DFT results

According to HISS+SOC, CdHg2Te3 (space group Pmm2) has a calculated width of the largest electronic gap close to E_F of 0.453 eV and a calculated energy gap between occupied and unoccupied states of 0.453 eV. According to r2SCAN, Mg14CuZn (space group P-6m2) has a hyperbolic bandwidth of 0.00 eV and a mean imaginary dielectric constant ε₂ due to interband transitions at wavelengths of 800 to 2500 nm of 77. At the r2SCAN + spin-orbit coupling level, Ba2ZnBiP (space group P2_1/m) (remark: The undoped crystal's own electrons and holes change the coefficient by 10 μV/K or more up to 10¹⁸ per cm³ at 600 K and up to 10¹⁹ at 900 K, and the second set's often at heavier doping and lower temperature too. Those values hang on the gap, and on giving electrons and holes the same relaxation time. r2SCAN usually makes a gap too narrow. HSE06 gives these bands a gap of 0.64 eV) shows an intrinsic electrical conductivity divided by the relaxation time at 300 K of 0.00079 ×10¹⁸ per Ω m s, an intrinsic electrical conductivity divided by the relaxation time at 600 K of 0.13 ×10¹⁸ per Ω m s and an intrinsic electrical conductivity divided by the relaxation time at 900 K of 0.91 ×10¹⁸ per Ω m s. At the PBEsol level, L12 PuPd3 (space group Pm-3m) (remark: not the ground state) shows a volume of 16.9 Å^3/atom. Experiment gives it a volume of 17.29 Å³/atom (diffraction). According to r2SCAN+U and HSE06, NiGeO2 (space group P1) (remark: signs depend on the cell's orientation) has a piezoelectric matrix element d11 (strain-charge form) of 1.9 pC/N, a piezoelectric matrix element d12 (strain-charge form) of 11.3 pC/N, a piezoelectric matrix element d13 (strain-charge form) of 39.1 pC/N, a piezoelectric matrix element d14 (strain-charge form) of -30.9 pC/N, a piezoelectric matrix element d15 (strain-charge form) of 69.0 pC/N and a piezoelectric matrix element d16 (strain-charge form) of -33.4 pC/N. According to r2SCAN+rVV10 with HSE06 band edges, Be on Al's site in Al2Se3 (space group Cc) (site 4a at 0 0.08 0, in the growth that favours it most) (remark: further charges may be stable) has a formation energy with the Fermi level at midgap of 0.16 eV. At the HSE06 level, a cobalt interstitial in a-ZrO2 (⟨…⟩ over sites) (remark: this method missed its lab check; a learned potential made the glass) shows an E_t − E_V, vertical transition +4 → +3 of 1.56 eV, an energy separation from the vertical +4 → +3 level up to the conduction band edge of 3.65 eV, an E_t − E_V, vertical transition +3 → +2 of 2.66 eV, an energy separation from the vertical +3 → +2 level up to the conduction band edge of 2.55 eV, an E_t − E_V, vertical transition +2 → +1 of 4.51 eV and an energy separation from the vertical +2 → +1 level up to the conduction band edge of 0.71 eV. According to r2SCAN+rVV10 with HSE06 band edges, I4/mmm In(101) on Cmcm Ta3N5(110) (remark: this method failed a lab check: a barrier's change between two metals on one substrate) has a Schottky barrier to the conduction band of 0.20 eV and a Schottky barrier to the valence band of 2.04 eV. At the r2SCAN level, LiBa2GaO4 (space group P2_1/m) shows an oxygen 2p occupation number per atom of 5.3 and an O 2p-band center vs. VBM (occupied states) of -1.33 eV. According to r2SCAN, cubic Laves phase LaNi2(1 0 0) (terminated by half a layer of La, with 2 Ni beneath) has an outward relaxation of surface La atoms relative to the slab center of -0.31 Å. According to HSE06, SrLa2Se4 (space group I-42d) has a calculated bandgap energy of 2.65 eV. According to PBEsol, Pd2Ga (space group I4/mcm) has a heat of formation of -0.52 eV/atom. As measured, Pd2Ga (Pnma) has a formation enthalpy of -193 kJ/mol (by high-temperature direct synthesis calorimetry). At the r2SCAN level, PbCd(CO3)2 (space group R-3) shows an E_above_hull of 17 meV per atom, a crystal binding energy relative to isolated atoms of 5.10 eV/atom, a density of 5.59 g/cm^3 and a formation enthalpy with spin-orbit coupling of -1.447 eV/atom. At the r2SCAN+rVV10 level, a cubic TmAu (111)/L12 CuAu3 (111) junction shows a W_sep of 3.03 J m⁻², a d_min (film–substrate) of 2.73 Å and a ΔΦ (TmAu relative to CuAu3) of -2.50 eV. According to r2SCAN+rVV10, an orthorhombic LaRh (010)/chalcopyrite-type CuPN2 (101) junction has a d_min (film–substrate) of 2.26 Å and an interface dipole of -2.05 eV. According to r2SCAN, BaF3 (space group Pmmn) has a mean on-site force constant Φ_ii of Ba of 102 N/m and a mean on-site force constant Φ_ii of F of 59 N/m.